Calculated properties

## ordered InSe0.5S0.5 in Cm
r²SCAN+D3(BJ) results
volume: 25 Å³ per atom

## ordered Hg0.8Mg0.2S0.8Se0.2 in R3m
r²SCAN+rVV10 results
volume: 26 Å³ per atom

## NiMnAl2O6 (nickel manganese aluminum oxide) in R3
r²SCAN+U results
volume: 9 Å³ per atom

## BiTe (bismuth telluride) in Fm-3m
PBEsol results
volume: 33 Å³ per atom
expt.: volume 33.85 Å³/atom (diffraction)

## Sr2TeAt2 in P-3m1
r²SCAN+rVV10 results
volume: 44 Å³ per atom

## Nb-Mo compound Nb3Mo in C2/m
PET-OMAD-S (machine-learned potential) results
volume: 17 Å³ per atom

## Rb-Ba-Cd-Bi compound Rb2BaCdBi2 in Pmc21
r²SCAN+rVV10 results
volume: 39 Å³ per atom

## Sc5GeSeS4 in C2/m
r²SCAN results
volume: 20 Å³ per atom